At the r²SCAN+rVV10 level, Rb₂LaCeSe₄ in P2/m shows a mean electron effective mass of 20.00 electron masses. At the r2SCAN meta-GGA level, Sr2Co4GaSi3 in P4mm shows a resistivity times mean free path along worst axis of 22.7 ×10⁻¹⁶ Ω m². According to r2SCAN meta-GGA, Sc2Tl in P63/mmc has a field gradient Vzz (Tl) of 7.32 ×10²¹ V/m² and a field gradient's asymmetry (Tl) of 0.23. Experiment gives CuAl2 (I4/mcm) a shear modulus of 41.4 GPa (4.2 K, ultrasonic pulse-echo), a Young's modulus of 103 GPa and a Poisson's ratio of 0.34. At the SCAN level, θ-CuAl₂ in I4/mcm shows an isotropic shear modulus of 55.5 GPa, an isotropic Young's modulus of 144 GPa, an isotropic Poisson's ratio of 0.296, an elastic constant C11 of 205 GPa, an elastic constant C12 of 72.7 GPa and an elastic constant C13 of 70.4 GPa. According to r2SCAN meta-GGA, LaYGe₃ in Cmcm has a plasma frequency of 3.02 eV, a rms Fermi velocity of 3.61 ×10⁵ m/s, a resistivity times mean free path of 22.9 ×10⁻¹⁶ Ω m², a lowest plasma frequency of 2.52 eV, a highest plasma frequency of 3.63 eV and a resistivity times mean free path along best axis of 16.7 ×10⁻¹⁶ Ω m². At the HSE06 hybrid DFT level, W₂CrSi₂C₅ in P3m1 shows a density of states within about 0.2 eV of the Fermi level of 0.267 states/eV per atom, a spin polarisation near the Fermi level of -17.75 % and a largest spin moment on one atom of 2.185 μB. At the PET-OMat-S (machine-learned potential) level, Al₃PO₇ in R3m shows an elastic constant C44 of 82.06 GPa, a Poisson's ratio (Hill average) of 0.283, a longitudinal speed of sound in a polycrystal of 9.388 km/s, a transverse speed of sound in a polycrystal of 5.163 km/s and an elastic Debye temperature of 784.2 K. At the r2SCAN meta-GGA level, Ca₂Zn₂In in C2/m shows an interband ε2 (0.5 eV) of 82, an interband ε2 (0.75 eV) of 55, an interband ε2 (1 eV) of 31, an interband ε2 (1.25 eV) of 25, an interband ε2 (1.5 eV) of 22 and an interband ε2 (2 eV) of 14. At the r²SCAN+U level, CeCoF₆ in R3̄m shows an energy above hull of 48 meV/atom and a density of 3.54 g/cm³. At the r2SCAN meta-GGA level, La5Pt2Ge5 in C2/m shows a states at the Fermi level per eV per atom of its element (La 5d) of 0.36, a states at the Fermi level per eV per atom of its element (La 4f) of 0.063, a states at the Fermi level per eV per atom of its element (Pt 5d) of 0.24, a states at the Fermi level per eV per atom of its element (Ge 4s) of 0.033 and a states at the Fermi level per eV per atom of its element (Ge 4p) of 0.40. At the DFT (PBEsol) level, HfZrPb in P4/nmm (constrained to the HfZrSn lattice) shows a lowest optical phonon at the zone centre (negative if imaginary) of 60.53 cm⁻¹. According to r2SCAN meta-GGA, Li₂Nd₂Si₃ in Cmcm has a colour CIELAB (L*) of 76, a colour CIELAB (a*) of 1, a colour CIELAB (b*) of 5 and a colour CIELAB (C*) of 5. At the r²SCAN+rVV10 with HSE06 band edges level, monolayer TiS3 on RhTe2 (remark: this method failed a lab check: a barrier's change between two contacts, against spectra) shows an electron barrier of 0.507 eV and a hole barrier of 0.608 eV. At the r²SCAN+rVV10 level, LaRuCo₂ in C2/m shows a volume of 18.7 Å³ per atom. According to r²SCAN+rVV10, Ag(C₄H₄N₂)(NO₂) in C2/c has a bulk modulus of 23 GPa. At the r2SCAN meta-GGA level, Mg3V2O8 in Cmce (+1.5% biaxial strain in the (100) plane, other dimensions held) shows an energy relative to the unstrained cell of 4.527 meV/atom and a mean in-plane stress, positive in tension of 4.289 GPa. According to WC, Ti₄CrMoCo₂ in P4/mmm ((1,1) superlattice) has a net magnetic moment of 0.10 μB per atom. According to HSE06 hybrid DFT, Sc2Ni2Si in Immm (-1.5% biaxial strain in the (001) plane) has a lowest optical phonon at the zone centre (negative if imaginary) of 165.3 cm⁻¹. According to r2SCAN meta-GGA, Mg₇Si₈O₂₂(O₂) in C2/m (at a temperature of 600 K) has a lattice thermal conductivity within one 100 nm grain (a) of 1.7 W/(m K), a lattice thermal conductivity within one 100 nm grain (b) of 2.2 W/(m K) and a lattice thermal conductivity within one 100 nm grain (c) of 4.1 W/(m K). At the r2SCAN meta-GGA level, ordered ZnSn₀.₅Si₀.₅N₂ in Pmn2₁ shows an energy above hull of 21 meV/atom, a cohesive energy of 4.26 eV/atom, a density of 5.90 g/cm³ and a formation energy with spin-orbit coupling of -0.505 eV/atom. According to r2SCAN meta-GGA, BaLaCuO₂(BO₃) in P4bm (at a temperature of 300 K) has a lattice thermal conductivity (a) of 3.0 W/(m K), a lattice thermal conductivity (b) of 3.0 W/(m K) and a lattice thermal conductivity (c) of 1.4 W/(m K). According to r2SCAN meta-GGA, TiFe3Si2 in P-3m1 has a bulk modulus of 258 GPa. According to r2SCAN meta-GGA, layered perovskite Sr₂Nb₂O₇ in Cmc2₁ has an electron mass (along a) of 0.65 m_e, an electron mass (along c) of 2.2 m_e and an electron mass (along b) of 5.7 m_e. According to HSE06+D3, HgZnSbI in Pmma has a calculated band gap of 1.90 eV. According to r2SCAN meta-GGA, SmNiGe₃ in Cmmm has a superconducting temperature at other mu star without 4f moments (0.10) of 0.82 K and a superconducting temperature at other mu star without 4f moments (0.16) of 0.15 K. At the r2SCAN meta-GGA level, Sr2PtAg in P21/m shows a formation energy of -0.62 eV per atom. According to r2SCAN meta-GGA, Mg₅Pd₄In₄ in I4/m has a nearest neighbours (Mg–Pd) of 2.63 Å and a nearest neighbours (Pd–In) of 2.70 Å. According to HSE06 hybrid DFT, a magnesium–strontium defect pair (Mg_Hf–Sr_Hf) in HfO₂ in Pca2₁ has a metastable transition level above valence band (-3/-4) of 1.92 eV and a metastable transition level below conduction band (-3/-4) of 4.17 eV. According to DFT (PBEsol), Cs2AuCl in R3m has a bulk modulus of 12 GPa. At the r²SCAN+rVV10 level, W(110) (Im3̄m) grown on LuS(100) (Fm3̄m) shows a work of separation of 2.41 J/m², a shortest distance across of 2.66 Å and a contact potential of 2.53 eV. At the r2SCAN meta-GGA level, Nb₂RuZn₃ in P6₃/mmc (remark: metallic, and in good metals electrons carry most of the heat) shows a bulk over shear modulus of 2.30, a longitudinal sound speed of 5.58 km/s, a transverse sound speed of 2.93 km/s, a mean sound speed of 3.27 km/s, a Debye temperature of 396 K and a minimum lattice thermal conductivity of 1.0 W/(m K). According to r²SCAN+rVV10, Ir(100) (Fm3̄m) grown on TiO₂(112) (I4₁/amd) (remark: this method failed a lab check: work of separation) has a work of separation of 1.65 J/m².